Task: estimate the r2SCAN+rVV10 result for BiYLaO2 in C2/m.
Answer: atomic volume 21.6 Å3/atom

Q: What does DFT (r2SCAN) give for BeHgGeSe4 in I-4?
A: The hole mobility at p = 10¹⁹ cm⁻³ and 300 K (AMSET) is 78 cm²/(V s).

Task: estimate the hybrid DFT (HSE06) result for CuHgSI in Pmc21.
Answer: theoretical bandgap 1.61 eV

Q: What does rVV10 give for a two-dimensional (2D) nanosheet of Ge2SSe in Pmc21 (4-layer)?
A: The cleaving energy is 0.51 J/m2.

Task: estimate the r2SCAN+rVV10 result for K2CuIO6 in Fm-3m.
Answer: density ρ 5.01 g cm⁻³, E_compound − E_competing phases 136 meV per atom, E_coh per atom 3.35 eV/atom and Fermi-level density of states 0.41 per eV per atom

Task: estimate the DFT (r2SCAN) result for Fe2Zr3Ge3 in Cmcm.
Answer: maximum local magnetic moment 2.40 μB, magnetization 0.37 T, spin polarization ratio at the Fermi energy (absolute value) 2 % and magnetic energy difference ΔE = E_other − EFM (lowest-energy other order) 32 meV per magnetic atom

Q: What does HSE06@PBE give for Zr2SnCaO6 in P4/mmm?
A: The theoretical bandgap is 3.98 eV.

Task: estimate the DFT (r2SCAN) result for AuScSi in P-6m2.
Answer: density ρ 8.46 g cm⁻³, E_compound − E_competing phases -58 meV per atom, E_coh per atom 4.84 eV/atom and Fermi-level density of states 0.12 per eV per atom

Q: What does PET-OMat-S (machine-learned potential) give for antifluorite magnesium stannide in Fm-3m (+2% biaxial (001) strain at constant perpendicular cell length)?
A: The frequency of the lowest Γ-point optical mode (negative values denote imaginary frequencies) is 160.9 1/cm.

Task: estimate the r2SCAN+rVV10 result for the (010) surface of W3Mo2Si10 in Fmmm (7.8 Å film) (remark: doubtful: it includes the strain energy of another functional's geometry).
Answer: specific surface energy 2.81 J/m2

Task: estimate the r2SCAN+rVV10 result for Pb2CuCs3Ge2 in Pmmn.
Answer: density ρ 5.61 g cm⁻³, E_compound − E_competing phases 54 meV per atom and E_coh per atom 2.84 eV/atom

Q: What does PET-OMAD-S (machine-learned potential) give for B3SbAs2 in Imm2?
A: The compression modulus is 120 GPa.

Q: What does DFT (r2SCAN) give for MnP-type nickel germanide?
A: The magnetic moment per atom is 0.00 μB/atom.

Task: estimate the r2SCAN+rVV10 result for GaFeTl2Se4 in I-42m.
Answer: conduction-band density of states effective mass 0.69 m0, electron effective mass in the lightest direction 0.84 m0, electron effective mass in the heaviest direction 0.99 m0, splitting between the lowest and next conduction bands at the conduction band minimum 0.27 eV, density of states effective mass of holes mdh 2.17 m0 and hole effective mass in the lightest direction 0.83 m0

Task: estimate the DFT (PBEsol) result for epsilon-zirconium dihydride.
Answer: phonon-limited resistivity along the most conductive direction at 300 K 12.82 micro-ohm cm, ratio of the resistivity along the least conductive direction to that along the most conductive 1.06 and square-wire resistivity ρ (w = 8 nm, T = 300 K) 33.1 micro-ohm cm

Q: What does r2SCAN+rVV10 give for In3Hg2TaSe2 in P-6m2?
A: The density ρ is 9.32 g cm⁻³, the E_compound − E_competing phases is 28 meV per atom, the E_coh per atom is 3.26 eV/atom and the Fermi-level density of states is 0.31 per eV per atom.

Q: What does r2SCAN+rVV10 give for HfSSe in P21/m (uniaxial [001] strain of -1.6%)?
A: The atomic volume is 23.7 Å3/atom.

Q: What does r2SCAN+rVV10 give for Ga4Sr in I4/mmm?
A: The density ρ is 5.90 g cm⁻³, the E_compound − E_competing phases is -56 meV per atom, the E_coh per atom is 3.31 eV/atom and the Fermi-level density of states is 0.16 per eV per atom.

Q: What does r2SCAN+U+rVV10 give for Ruddlesden-Popper Sr3Cr2O7 in I4/mmm?
A: The atomic volume is 12.1 Å3/atom.

Q: What does DFT (r2SCAN) give for LiNbOsSn in F-43m?
A: The enthalpy of formation is -0.37 eV/atom.

Q: What does Boltzmann equation in PET-MAD, on a structure that the potential relaxed and DFT didn't give for OsLa4I4 in C2/c (temperature: 300)?
A: The MLIP-BTE fraction of phonon thermal conductivity arising from intermode tunneling at 300 K is 42 %, the fraction of the scattering of heat-carrying phonons arising from four-phonon (4ph) processes at 300 K in a Boltzmann transport calculation with a machine learning interatomic potential (MLIP) is 6 % and the MFP below which phonons contribute 50% of κ_lat at 300 K (ML potential, BTE) is 3.8 nm.

Q: What does PBEsol+DMFT at 600 K, paramagnetic give for RuAcO3 in Pm-3m (double counting: following, kelvin: 600)?
A: The Eg (DMFT, paramagnetic) is 0.0 eV, the mass renormalisation factor within DMFT is 1.7, the DMFT electronic specific heat coefficient per formula unit is 13.2 mJ/(mol K²), the largest long-lived local moment along one axis in paramagnetic DMFT is 0.4 μB and the largest DMFT instantaneous on-site magnetic moment (z component) is 1.34 μB.

In the lab, Rb2S2 (phase not stated) shows a density of 2.79 g/cm³.
Q: What does r2SCAN+rVV10 give for rubidium disulfide in P-62m?
A: The density ρ is 2.88 g cm⁻³, the E_compound − E_competing phases is -33 meV per atom and the E_coh per atom is 3.06 eV/atom.

As measured, MgH2O2 (P-3m1) has a volume of 8.15 Å³/atom (diffraction).
Q: What does r2SCAN+D3(BJ) give for brucite MgH2O2 in P-3m1?
A: The atomic volume is 7.7 Å3/atom.

Experiment gives Si (phase not stated) a hole mass of 0.16 m_e (smallest effective mass).
Q: What does revPBE give for lonsdaleite silicon?
A: The hole eff. mass (directional harmonic avg.) is 0.258 m0.

Task: estimate the DFT-LDA result for a two-dimensional (2D) nanosheet of SiMoN2H4 in Amm2 (2-layer).
Answer: cleaving energy 0.26 J/m2

Q: What does DFT (r2SCAN) give for IrLu5Sb2 in I4/mcm?
A: The enthalpy of formation is -0.96 eV/atom.

In experiments on unstrained MgO (magnesia, Fm-3m), the density is 3.58 g/cm³.
Task: estimate the DFT (PBEsol) result for periclase (magnesium oxide) (ε_biax = -1% in the (001) plane).
Answer: density ρ 3.621 g cm⁻³, mean nearest-neighbour distance 2.087 Å, shortest center-to-vertex distance in the O coordination polyhedron 2.087 Å, maximum distance from O to its first-shell neighbors 2.122 Å and strain perpendicular to the (001) plane 0.635 %

Q: What does PET-OMAD-S (machine-learned potential) give for YGa2 in P6/mmm (+2.4% biaxial strain in the (0001) plane)?
A: The frequency of the lowest Γ-point optical mode (negative values denote imaginary frequencies) is -35.34 1/cm.

In experiments on SiO2 (P42/mnm), the bulk modulus is 302 GPa (rutile-type (stishovite), ultrasonic interferometry).
Task: estimate the DFT (PBEsol) result for stishovite (SiO2) in P42/mnm.
Answer: compression modulus 293 GPa

Q: What does DD-r2SCANH with spin-orbit coupling give for rhombohedral mercury titanate in R3c?
A: The theoretical bandgap is 2.89 eV.

Q: What does DFT-LDA give for ZrHfN2 in R-3m (on the lattice of ZrTiN2)?
A: The electronic density of states near the Fermi level (within about 0.2 eV) is 0.274 states/eV per atom and the ⟨vF⟩ is 9.890 10⁵ m/s.